HSE06 run on SnCaSrO4 (space group Cmcm, No. 63) finished: atomic volume = 14.3 Å3/atom
r2SCAN+rVV10 shifted to the HSE06 gap run on PuTl5Te4 (space group C2/m, No. 12) finished: calculated absorption onset relative to the band gap = 0.37 eV, optical absorption edge at 10 μm⁻¹ (direct transitions only) = 1.68 eV, α_dir(589 nm) = 24 per μm, ideal solar cell efficiency η (thickness L = 0.5 μm, direct absorption) = 15.9 %
r2SCAN+rVV10 run on La3Sb2Se (space group Immm) finished: interband imaginary permittivity ε″ at 0.5 eV = 2.9, interband imaginary permittivity ε″ at 0.75 eV = 0.70, interband imaginary permittivity ε″ at 1 eV = 0.33, interband imaginary permittivity ε″ at 1.25 eV = 0.34, interband imaginary permittivity ε″ at 1.5 eV = 2.8, interband imaginary permittivity ε″ at 2 eV = 7.1
optB88-vdW run on AuCa3N (space group Pm-3m, No. 221), uniaxial strain ε = -2.4% along [001] finished: atomic volume = 21.7 Å3/atom [measured: unstrained AuCa3N (Pm-3m): volume = 22.42 Å³/atom (diffraction)]
PBEsol+DMFT run on FeCuSb (space group R3m, No. 160) finished: largest persistent d-electron local moment in the paramagnet = 2.390 μB, maximum instantaneous local moment of a d shell = 2.627 μB
r2SCAN run on CaCu5-type Cu5Sr (space group P6/mmm, No. 191) finished: B0 = 92 GPa
r2SCAN run on InWNb14 (space group P4/mmm, No. 123) finished: shear elastic modulus = 33.3 GPa, modulus of elasticity in tension = 94.0 GPa, Poisson's ratio ν = 0.41, ρ_calc = 9.18 g/cm³, inverse volume compressibility = 176 GPa, universal elastic anisotropy index = 1.3
r2SCAN run on IrRu3Zr4 (space group Pmmm, No. 47) finished: second-order elastic constant C11 = 291 GPa, second-order elastic constant C12 = 147 GPa, second-order elastic constant C13 = 146 GPa, second-order elastic constant C22 = 287 GPa, second-order elastic constant C23 = 154 GPa, second-order elastic constant C33 = 287 GPa